[experimental] SbAs3S4F6 (Pbcm, 56 atoms per cell, diffraction): volume of the conventional unit cell = 1177 Å³
[experimental] C4H3ClCuN2 (P21/c, 44 atoms per cell, 296 K, diffraction): volume of the conventional unit cell = 526.3 Å³
[experimental] CaB6 (cubic, Pm-3m, 7 atoms per cell): volume of the conventional unit cell = 71.22 Å³
[experimental] CuTb3SnS7 (hexagonal, P63, Z = 2): volume of the conventional unit cell = 507 Å³
[experimental] Cs2H16Pb3C4I8N4 (Cmce, Z = 4, 293 K, diffraction): volume of the conventional unit cell = 3040 Å³
[experimental] Be3Al2Si6O18 (beryl, P6/mcc, Z = 2): volume of the conventional unit cell = 671.8 Å³
[experimental] BaFeSi4O10 (P4/ncc, 64 atoms per cell): volume of the conventional unit cell = 909.3 Å³
[experimental] Mg2Si (Fm-3m, Z = 4, diffraction): volume of the conventional unit cell = 254.6 Å³